{"formula": "TiNbSn", "sg": "Cmcm", "xc": "r2SCAN meta-GGA", "shear modulus [GPa]": 62.0, "modulus of elasticity in tension [GPa]": 161, "Poisson's ratio σ": 0.30, "theoretical density [g/cm^3]": 7.69, "K [GPa]": 134, "universal anisotropic index": 0.39}
{"formula": "monoclinic SrIrO3", "xc": "r2SCAN meta-GGA", "remark": "In frozen waves, with the same functional and other k-points, the mode nearest to the one at 12 cm⁻¹ lies at 46, so that frequency is doubtful", "dω_max/dP [cm-1/GPa]": 6.2, "mode Grüneisen parameter γ(ω_max)": 1.32, "bulk modulus [GPa]": 139, "observed": "SrIrO3 (Pnma): bulk modulus = 187.1 GPa"}
{"formula": "CdI2-type hafnium disulfide", "case": "sheet, 3-layer", "xc": "DFT-LDA", "hole effective mass (harmonic mean over directions) [mₑ]": 0.247}
{"formula": "VSbTe4", "sg": "No. 12", "xc": "r2SCAN+rVV10", "magnitude of the V spin magnetic moment with spin-orbit coupling [μ_B]": 1.79, "net μ_spin (SOC) [μB per formula unit]": 1.53}